Calculations on Y2Mn2CoRuGe4 [C222, no. 21] with optB88-vdW (remark: doubtful: it includes the strain energy of another functional's geometry) yield an E_form of -0.55 eV atom⁻¹.

Calculations on Hf4S (hafnium sulfide) [P2/c, no. 13] with rMS-RPBEl (remark: doubtful: it includes the strain energy of another functional's geometry) yield an E_form of -0.52 eV atom⁻¹.

With r²SCAN+U, we obtain for LiTlCuF6 (lithium thallium copper fluoride) [C2/c, no. 15] an E_form of -2.24 eV atom⁻¹.

Calculations on intermetallic V2Ga5 [P4/mbm, no. 127] with r²SCAN+rVV10 yield an E_form of -0.32 eV atom⁻¹. Measurements on it find a formation enthalpy of -116 kJ/mol (powder, 298 K, direct synthesis calorimetry).